First-principles data

With r2SCAN + spin-orbit coupling, we obtain for K2LiSnF6 [R-3m] an E_g (r2SCAN+SOC) of 2.62 eV.
With r2SCAN + spin-orbit coupling, we obtain for Ba4LaTiNb3O15 [P3m1] an E_g (r2SCAN+SOC) of 3.05 eV.
With r2SCAN + spin-orbit coupling, we obtain for BC4NaO8 [Cmcm] an E_g (r2SCAN+SOC) of 4.04 eV.
With r2SCAN + spin-orbit coupling, we obtain for AuBr2ClFr [I4/mmm] an E_g (r2SCAN+SOC) of 0.48 eV.
Calculations on KN2P [I-42d] with r2SCAN + spin-orbit coupling yield an E_g (r2SCAN+SOC) of 4.42 eV.
Calculations on Ba2PtZrO6 [Fm-3m] with r2SCAN + spin-orbit coupling yield an E_g (r2SCAN+SOC) of 1.89 eV.
Calculations on fluorite-type F2Ra with r2SCAN + spin-orbit coupling yield an E_g (r2SCAN+SOC) of 6.42 eV.
Measurements on O2Pt (P-3m1) find a band gap of 1.8 eV (nanostructure, quoted from Jin et al.). Calculations on alpha-O2Pt [P63mc] with r2SCAN + spin-orbit coupling yield an E_g (r2SCAN+SOC) of 1.70 eV.